DFT results

When CeCdI6 (P-31m, #162) is calculated with HSE06 hybrid DFT, the calculated E_gap is 1.63 eV.
In the lab, PbBiO2Cl (Cmcm) shows an optical gap of 2.45 eV (at an unstated temperature, by diffuse reflectance, on a powder). We ran G0W0@r²SCAN on perite PbBiO2Cl (geometry optimized with r2SCAN) and found that its calculated E_gap is 3.51 eV.
When Ba2MnScS5 (Cmc21, #36) is calculated with HSE06 hybrid DFT, the calculated E_gap is 0.96 eV.
We ran HSE06 hybrid DFT on C3H10CdNO7P (Cc, #9) and found that its calculated E_gap is 6.50 eV.
When antifluorite K2OsBr6 (under uniaxial strain of +2% in the [111] direction) is calculated with r2SCAN meta-GGA, the calculated E_gap is 0.00 eV.
When YGaSiGe (P4/mmm, #123) (superlattice with 1/1 periodicity) is calculated with r2SCAN meta-GGA, the calculated E_gap is 0.00 eV.
When Ca2AuN (R-3m, #166) is calculated with HSE06 hybrid DFT, the calculated E_gap is 1.34 eV.
Measurements on CaTe (Fm-3m) find an optical gap of 4.1 eV. We ran B3LYP on rock-salt CaTe (Fm-3m) (on the r2SCAN+rVV10 structure) and found that its calculated E_gap is 2.81 eV.
When BaCuInF7 (C2/c, #15) is calculated with r2SCAN meta-GGA, the calculated E_gap is 2.21 eV.
We ran HSE06 hybrid DFT on Na4Ag2SbP (Amm2, #38) and found that its calculated E_gap is 1.15 eV.
When MgZn2SSe2 (I-4m2) is calculated with PBEsol+D3(BJ), the calculated E_gap is 1.80 eV.
We ran DD-RSH-CAM on Pb2SrS3 (P-3m1, #164) (lattice parameters set to Ba2SrS3 values) and found that its calculated E_gap is 2.01 eV.